The element manganese (Mn) has an ionization potential of 717 kJ/mol. In the gas phase, sodium (Na) has an ionization potential of 496 kJ/mol as a free atom. The element arsenic (As) has an ionization potential of 944 kJ/mol. The ionization potential of the zinc (Zn) atom is 906 kJ/mol.